Ti3TaNi2 (P4/mmm)
functional: r2SCAN
states at Fermi level with spin-orbit coupling: 1.00 per eV per atom
cohesive energy with spin-orbit coupling: 5.32 eV/atom

Hf$_{2}$Ni$_{9}$Ge (P4/mmm)
functional: r2SCAN
electrons per atom (filled shells, Hf 5d): 3.3
band centre from the Fermi level (filled shells, Hf 5d): -3.42 eV
electrons per atom (filled shells, Ni 3d): 8.9
band centre from the Fermi level (filled shells, Ni 3d): -2.17 eV
electrons per atom (filled shells, Ge 4s): 1.5
band centre from the Fermi level (filled shells, Ge 4s): -10.01 eV

Zr$_{2}$Ti$_{4}$Ga$_{3}$N$_{3}$ (C2/c)
functional: r2SCAN
nearest neighbours (Ti–N): 2.06 Å
nearest neighbours (Zr–N): 2.29 Å
nearest neighbours (Ga–Ga): 2.71 Å

Gd$_{2}$Ti$_{2}$O$_{7}$ (C2/m)
functional: r2SCAN
distance to the next valence band of its spin: 0.21 eV

cubic InAs(110) on rock-salt MgO(100)
functional: r²SCAN+rVV10
work of separation: 0.31 J/m²
shortest distance across: 2.99 Å
interface dipole: 0.24 eV

cubic ScSe(100) on cubic GeTe(100)
functional: r²SCAN+rVV10
shortest distance across: 2.81 Å
interface dipole: -0.61 eV

MgSnO$_{3}$ (P2$_{1}$/m), -1.6% strain applied along the [010] axis
functional: BEEF-vdW
volume: 13.6 Å³/atom

KTl$_{2}$CrBr$_{6}$ (R-3)
functional: r²SCAN+U+rVV10
mean Bader basin volume (K): 21.0 Å³
mean Bader basin volume (Tl): 34.6 Å³
mean Bader basin volume (Cr): 10.1 Å³
mean Bader basin volume (Br): 36.7 Å³

CuMg30AlO32 (P4/mmm), at 600 K
functional: r2SCAN
frequency below which heat is carried in 100 nm grains (50%): 178 cm-1
frequency below which heat is carried in 100 nm grains (90%): 407 cm-1

C$_{12}$H$_{26}$N$_{6}$O$_{8}$ (P-1)
functional: r²SCAN+rVV10
elastic constant (C44): 18.6 GPa
elastic constant (C55): 30.1 GPa
elastic constant (C66): 15.2 GPa
elastic constant (C14): -3.7 GPa
elastic constant (C15): 26.0 GPa
elastic constant (C16): 5.3 GPa

HgZn$_{2}$S$_{2}$Te (P3m1)
functional: Stillinger-Weber (force field)
shear modulus (Hill average): 31.99 GPa
Young's modulus (Hill average): 85.32 GPa
elastic constant C11: 147.5 GPa
elastic constant C12: 72.74 GPa
elastic constant C13: 54.64 GPa
elastic constant C33: 118.3 GPa

ScZrN$_{2}$ (R-3m)
functional: r2SCAN
resistivity at 300 K (a): 13 μΩ cm
resistivity at 300 K (c): 14 μΩ cm

Ni$_{4}$Nb$_{2}$O$_{9}$ (Pbcn)
functional: r²SCAN+U
field gradient Vzz (Nb): 6.28 ×10²¹ V/m²
field gradient's asymmetry (Nb): 0.10
quadrupole coupling size (Nb): 48.6 MHz
highest NQR line (Nb): 8.09 MHz

Tl$_{2}$W$_{2}$O$_{7}$ (P2$_{1}$/c)
functional: r2SCAN
field gradient Vzz (Tl): 8.70 ×10²¹ V/m²
field gradient's asymmetry (Tl): 0.62
field gradient Vzz (W): -17.6 ×10²¹ V/m²
field gradient's asymmetry (W): 0.94

Nb$_{4}$B$_{2}$SnSe (P-6m2)
functional: MACE-MPA-0 (machine-learned potential)
lowest optical phonon at the zone centre (negative if imaginary): 68.10 cm⁻¹

C$_{17}$H$_{15}$ClN$_{2}$O$_{5}$ (P-1)
functional: r²SCAN+rVV10
distance to the next valence band: 0.18 eV

FeNiGa (P3m1)
functional: r²SCAN with spin–orbit coupling
spin magnetisation: 0.97 T

SrCaTeSe (R3m)
functional: r²SCAN+rVV10 and r²SCAN
strongest infrared line: 159 cm-1
strongest infrared line's intensity: 554 km/mol
total infrared intensity: 925 km/mol
highest polar longitudinal frequency: 235 cm-1

Sc$_{3}$SnN (Pm-3m)
functional: r2SCAN
energy of formation: -1.29 eV/atom

ScMnH$_{5}$ (C2/c)
functional: r2SCAN
remark: doubtful
volume: 7.1 Å³/atom

NaBaTeF (P4/nmm)
functional: r²SCAN+rVV10
density: 4.71 g/cm³
energy above competing phases: 14 meV/atom
cohesive energy: 4.22 eV/atom

Cu$_{6}$IO$_{8}$Br (Fm-3m)
functional: r2SCAN
electron density of states mass: 4.9 m_e
effective density of conduction states at 300 K: 2.8e+20 per cm³
distance to the next conduction band of its spin: 0.24 eV
hole mass: 1.8 m_e
hole density of states mass: 1.9 m_e
effective density of valence states at 300 K: 6.5e+19 per cm³

HfMo$_{2}$ (Fd-3m)
functional: LAK
lattice constant a: 7.640 Å
observed: a = 7.555 Å (diffraction)

K$_{2}$S$_{2}$O$_{7}$ (C2/c)
functional: r2SCAN
volume: 14.9 Å³/atom
observed: volume = 14.95 Å³/atom (diffraction)